Simulation summary

At the r²SCAN level, the Sc-Hf-Ru-Ga compound ScHfRuGa (space group P4mm, #99) shows a mean net atomic charge of Sc from Bader analysis of 1.49 e, a mean net atomic charge of Hf from Bader analysis of 1.40 e, a mean net atomic charge of Ru from Bader analysis of -1.73 e and a mean net atomic charge of Ga from Bader analysis of -1.17 e.
According to r2SCAN+rVV10, potassium pentaselenide (space group P212121, #19) has a ratio of bulk modulus to shear modulus of 2.05, a longitudinal sound velocity of 2.75 km s⁻¹, a v_t of 1.50 km s⁻¹, a mean sound speed of 1.67 km s⁻¹, a θ_Debye of 162 K and a glass limit of κ_lat of 0.34 W/mK.
According to r2SCAN+rVV10 with HSE06 band edges, the tetragonal CaO2 (001)/orthorhombic Na2PtO2 (001) heterojunction has a VBM of CaO2 relative to Na2PtO2 of -1.66 eV.
At the GGA-PBEsol level, aluminum indium nitride (AlIn5N6) (space group R3, #146) (remark: without LO-TO splitting) shows a highest optical phonon frequency at Γ of 620 1/cm.
According to HSE06, SrCoZr2N4 (space group Cmcm) has a calculated minimum direct band gap of 1.23 eV.
At the GW (G0W0 from r2SCAN) level, wolframite-type InVO4 (space group P2/c) shows a calculated minimum direct band gap of 2.96 eV, a quasiparticle renormalization factor Z at the VBM of 0.72, a Z_CBM of 0.71, a calculated E_g (with SOC) of 2.96 eV and a calculated E_g^dir (with SOC) of 2.96 eV.
According to r2SCAN with spin–orbit coupling, Rb4OBr2 (space group I4/mmm) (remark: The undoped crystal's own electrons and holes change the coefficient by 10 μV/K or more up to 10¹⁹ per cm³ at 900 K, and the second set's often at heavier doping and lower temperature too. Those values hang on the gap, and on giving electrons and holes the same relaxation time. r2SCAN usually makes a gap too narrow. HSE06 gives these bands a gap of 1.70 eV) has a thermoelectric power of the undoped crystal at 600 K with density-of-states scattering of -751 μV K⁻¹ and a thermoelectric power of the undoped crystal at 900 K with density-of-states scattering of -501 μV K⁻¹.
At the r²SCAN level, Zn2Sn2As3N (space group C2, #5) shows a Zn 3d projected DOS at the Fermi level (states/eV per Zn atom) of 0.00, a Sn 5s projected DOS at the Fermi level (states/eV per Sn atom) of 0.00, a Sn 5p projected DOS at the Fermi level (states/eV per Sn atom) of 0.00, an As 4s projected DOS at the Fermi level (states/eV per As atom) of 0.00, an As 4p projected DOS at the Fermi level (states/eV per As atom) of 0.004 and a N 2p projected DOS at the Fermi level (states/eV per N atom) of 0.002.
In experiments on ZrS1.5Se0.5 (alloy, P-3m1), the surface ionisation energy is 6.74 eV ((001) face, photoemission threshold). According to HSE06, the (201) surface of Zr2SeS3 (space group C2/m) (ending in S over S, Zr, S and Zr, from the bulk band edges) has a surface ionization potential (IP) of 6.9 eV.
According to r2SCAN+rVV10, RhGeS3 (space group P21/m, #11) has a C46 of 2.8 GPa.
Experimentally, YMnO3 (P63cm) has a highest zone-centre phonon of 685 cm⁻¹ (10 K, Raman). According to r2SCAN+U, hexagonal yttrium manganite (space group P63cm, #185) (remark: without LO-TO splitting) has a highest optical phonon frequency at Γ of 755 1/cm.
According to r²SCAN, the Ti-Mn-Al compound TiMn4Al3 (space group P4/mmm, #123) has a Drude plasma energy ħΩ_p of 4.60 eV, an rms Fermi velocity ⟨v_F²⟩^(1/2) of 4.73 ×10⁵ m/s, an interconnect figure of merit ρλ of 12.4 ×10⁻¹⁶ Ω m², a min. plasma freq. of 3.31 eV, a ħω_p (max) of 5.13 eV and a ρλ product along the best axis of 9.90 ×10⁻¹⁶ Ω m².
According to r²SCAN, sodium niobium selenide (NaNb6Se8) (space group I-42m, #121) has a volume per atom of 20 A^3/atom.
According to r²SCAN, the Ba-Mg-Pd compound BaMg3Pd2 (space group Cmcm, #63) has a spectral width of the hyperbolic regime of 0.00 eV and a ⟨ε_2^inter⟩ (800–2500 nm) of 45.
At the HSE06+D3 level, PdAsSe (space group Pbcn, #60) shows a formation energy per atom of -0.4 eV per atom.
According to r2SCAN+rVV10, Pm-3n Nb3Pt(100) on 4H SiC(11-20) (remark: this method failed a lab check: work of separation) has a work of interfacial separation of 3.78 J m⁻².
According to r2SCAN+rVV10, C36H26S4 (space group P-1) has a formation energy per atom of 0.1 eV per atom.
According to r2SCAN+rVV10, SnGaOx glass (Sn:Ga = 76:24) (remark: a learned potential made the glass) has a phonon heat capacity C_v(500 K) in the harmonic approximation of 0.465 J g⁻¹ K⁻¹ and a phonon heat capacity C_v(600 K) in the harmonic approximation of 0.481 J g⁻¹ K⁻¹.
At the HSE06 with spin–orbit coupling level, beryllium cadmium tin arsenide (BeCdSn2As4) (space group I-42m, #121) shows an intrinsic a-axis conductivity per unit relaxation time (σ_a/τ) at room temperature of 1.1e-05 ×10¹⁸ per Ω m s, an intrinsic a-axis conductivity per unit relaxation time (σ_a/τ) at T = 600 K of 0.013 ×10¹⁸ per Ω m s, an intrinsic a-axis conductivity per unit relaxation time (σ_a/τ) at T = 900 K of 0.19 ×10¹⁸ per Ω m s, an intrinsic electrical conductivity in the c direction divided by the relaxation time at room temperature of 9.3e-06 ×10¹⁸ per Ω m s, an intrinsic electrical conductivity in the c direction divided by the relaxation time at 600 K of 0.011 ×10¹⁸ per Ω m s and an intrinsic electrical conductivity in the c direction divided by the relaxation time at 900 K of 0.16 ×10¹⁸ per Ω m s.
At the r2SCAN with spin–orbit coupling level, the Hf-Co-Sn compound Hf5CoSn3 (space group P63/mcm, #193) shows a Co orbital moment for magnetization along the c axis of 0.094 μB and a m_L(Co) with spins along the a direction of 0.076 μB.
According to r²SCAN, platinum indium arsenide (Pt5InAs) (space group P4/mmm, #123) has a DOS(E_F) (with SOC) of 0.14 per eV per atom.
At the r²SCAN level, the Co-Pt-Cu compound CoPt12Cu3 (space group P4/mmm, #123) shows a formation energy per atom of -0.1 eV per atom.
At the r²SCAN level, potassium bismuth scandium oxide (K4BiSc3O8) (space group R-3m, #166) shows a calculated E_g (with SOC) of 2.55 eV.
At the r²SCAN level, zirconium tin carbide (Zr5Sn3C) (space group P63/mcm, #193) shows a B_0 of 120 GPa.